cubic Pt(110)/monoclinic PrCuS2(001), lattice match 2
functional: r²SCAN+rVV10 with HSE06 band edges
remark: this method failed a lab check: a barrier's change between two metals on one substrate; 4f levels left out
n-type Schottky barrier: 1.23 eV
p-type Schottky barrier: 0.830 eV

ErMn4Al8 (I4/mmm)
functional: r2SCAN
Er 5d orbital occupancy per atom: 2.4
mean energy of the filled erbium 5d states measured from the Fermi level: -2.53 eV
Mn 3d orbital occupancy per atom: 5.9
mean energy of the filled manganese 3d states measured from the Fermi level: -2.38 eV
Al 3p orbital occupancy per atom: 2.3
mean energy of the filled aluminum 3p states measured from the Fermi level: -3.66 eV

AuCl3 (P21/c)
functional: HSEsol
mean atomic volume: 28.6 Å^3/atom
expt.: volume 26.81 Å³/atom (diffraction)

Zn3Sn2O7 (Cmc21)
functional: r2SCAN
centroid of the Zn-projected phonon DOS: 177 cm^-1
centroid of the Sn-projected phonon DOS: 211 cm^-1
centroid of the O-projected phonon DOS: 447 cm^-1

ordered WTe0.5Se1.5 (Pm)
functional: r²SCAN+rVV10
elastic constant C46: -5.5 GPa

Sr2VO4 (I4/mmm), constrained to the Sr2SiO4 lattice
functional: HSE06
maximum local spin moment: 1.005 μ_B

CaAgP (P-62m), (11-20) face, 2 Ca termination above Ca
functional: r2SCAN
workfunction: 2.32 eV

YNi4Al8 (I4/mmm)
functional: r2SCAN
unscreened intraband plasma energy: 4.33 eV
smallest eigenvalue of the unscreened plasma frequency tensor: 3.99 eV
energy of the lowest plasmon mode: 17.26 eV
αs (opaque sample): 42 %
visible light transmittance of a 10 nm film: 25 %
width of the hyperbolic frequency range: 0.00 eV

BaB2Se6 (Cmce)
functional: HSE06+D3
magnetic moment: 0.00 μ_B/atom

ordered Mg0.5Cd0.5GeP2 (I-4), p-type transport
functional: HSE06 with spin–orbit coupling
Seebeck coefficient at 600 K and a carrier concentration of 1e+18 cm⁻³: 609 μV K⁻¹
Seebeck coefficient at 600 K and a carrier concentration of 1e+19 cm⁻³: 414 μV K⁻¹
Seebeck coefficient at 600 K and a carrier concentration of 1e+20 cm⁻³: 239 μV K⁻¹
Seebeck coefficient at 600 K and a carrier concentration of 1e+21 cm⁻³: 106 μV K⁻¹

RbTlAu2I4 (I222)
functional: PBEsol
arithmetic mean of the Voigt and Reuss shear moduli: 3.14 GPa
E_Hill: 8.59 GPa
polycrystalline Poisson's ratio ν (Hill average): 0.368
vL (polycrystal): 1.516 km/s
vt (polycrystal): 0.693 km/s

CuCrVS4 (Imma)
functional: r²SCAN, for the best-conducting or the mean polarisation
remark: above a zero of ε1 at 1.09 eV that is too damped to count
lowest plasmon energy for the most conductive or the average polarisation: 20.92 eV

ZrNiAl3 (Pnma)
functional: r2SCAN
L* value: 76
CIELAB red-green coordinate a*: 1
CIELAB b* (+ yellow, − blue): 0.00
CIE 1976 a,b chroma: 1

La10Ge3Se7 (C2/m)
functional: r²SCAN+rVV10
mean atomic volume: 29.0 Å^3/atom

InAs0.0625P0.9375/In0.625Ga0.375As0.875P0.125 heterojunction, pseudomorphic on InP(110)
functional: HSE06 with spin–orbit coupling
conduction band step from InAs0.0625P0.9375 to In0.625Ga0.375As0.875P0.125: -0.272 eV
valence band step from In0.625Ga0.375As0.875P0.125 to InAs0.0625P0.9375: -0.374 eV
calculated Eg(InAs0.0625P0.9375): 1.31 eV
calculated Eg(In0.625Ga0.375As0.875P0.125): 0.667 eV

Ta2Ge (I4/mcm)
functional: PBEsol with spin–orbit coupling
Tc using a Morel–Anderson pseudopotential μ* of 0.10: 1.3 K
Tc using a Morel–Anderson pseudopotential μ* of 0.16: 0.33 K

ZnZr8N4 (I4/m)
functional: r2SCAN
unscreened intraband plasma energy: 2.41 eV
smallest eigenvalue of the unscreened plasma frequency tensor: 1.74 eV
energy of the lowest plasmon mode: 14.72 eV
αs (opaque sample): 46 %
visible light transmittance of a 10 nm film: 29 %
width of the hyperbolic frequency range: 0.00 eV

Ti2BiS (R-3m)
functional: r2SCAN
unscreened plasma frequency: 3.54 eV
root-mean-square Fermi velocity: 3.37 ×10⁵ m/s
ρ0 × λ: 14.5 ×10⁻¹⁶ Ω m²
lowest plasma frequency ωp: 2.70 eV
largest principal value of ωp: 3.89 eV
electrical resistivity times electron mean free path (ρ·λ) for transport along the best axis: 12.4 ×10⁻¹⁶ Ω m²

Cs3Y3PuO8 (R-3m)
functional: r2SCAN
E_hull: 13 meV per atom
cohesive energy Ec: 5.71 eV/atom
ρ: 5.82 g cm⁻³
formation energy with SOC: -3.024 eV/atom

CdGa2SnAs4 (I-42m)
functional: r²SCAN-L
remark: doubtful: the gap is so narrow that the bands may be crossed or inverted
calculated smallest valence-to-conduction band gap at the same k-point: 0.016 eV

Ba2Ir2Ge2B (C2/m)
functional: r2SCAN
nearest-neighbour bond length d(Ir–B): 1.94 Å
nearest-neighbour bond length d(Ir–Ge): 2.46 Å
nearest-neighbour bond length d(Ba–B): 3.07 Å

Mg6In5Ga (C2/m)
functional: r2SCAN
volume-normalised absorption cross-section of a small spherical particle in water over 400–700 nm: 7.2 μm²/μm³
volume-normalised absorption cross-section of a small spherical particle in water over 700–1350 nm: 1.9 μm²/μm³

KZnCrF6 (P-31c)
functional: r²SCAN with spin–orbit coupling
magnetocrystalline anisotropy K: 0.021 MJ/m³
magnetocrystalline anisotropy (MCA): 0.018 meV per magnetic atom
spin magnetization μ₀M: 0.26 T

a-ZrO2, interstitial Ni atom, mean of the individual site values
functional: HSE06
remark: this method failed its lab check; a learned potential made the glass
effective electron–electron correlation energy U (charge state +2): 2.21 eV
effective electron–electron correlation energy U (charge state +1): 1.28 eV

α-ZrNCl
functional: r²SCAN+rVV10 shifted to the HSE06 gap
refractive index extrapolated to infinite wavelength: 2.24
electronic dielectric constant: 5.00
real refractive index (589 nm): 2.34
optical anisotropy Δn in the long-wavelength limit: 0.281
birefringence at 589 nm: 0.357
νd: 14
expt.: ZrNCl (R-3m): electronic permittivity 5 (in the basal plane, optical reflectivity)

chalcopyrite-type LiPN2, (211) face
functional: r2SCAN
remark: may be polar
surface energy: 2.53 J/m2

Sr5Si2P6 (Pbam)
functional: the study of doping limits (r²SCAN, against HSE06's band edges)
CBM energy minus n-type Fermi-level pinning energy: 0.679 eV
Fermi-level limit for hole doping, measured upward from the top of the valence band: -0.27 eV

Cs2SO4 (Pnma)
functional: r2SCAN
mean atomic volume: 20.3 Å^3/atom
expt.: volume 20.13 Å³/atom (diffraction)

Sr2Sn(OH)8 (P21/c)
functional: r²SCAN+rVV10
E_hull: 38 meV per atom
cohesive energy Ec: 4.28 eV/atom
ρ: 3.77 g cm⁻³
formation energy with SOC: -1.708 eV/atom

Ag3In2Sn2 (C2/m)
functional: r2SCAN
bulk modulus: 58 GPa

La2W3O12 (C2/c)
functional: r2SCAN
rms displacement of O along the a axis at 298 K: 0.110 Å
root-mean-square displacement of oxygen atoms along b at 298 K: 0.109 Å
r.m.s. amplitude of thermal vibration of O along the c-axis at T = 298 K: 0.114 Å

Au2Zn (Cmc21)
functional: WC
electronic density of states near the Fermi level (within about 0.2 eV): 0.293 states/eV per atom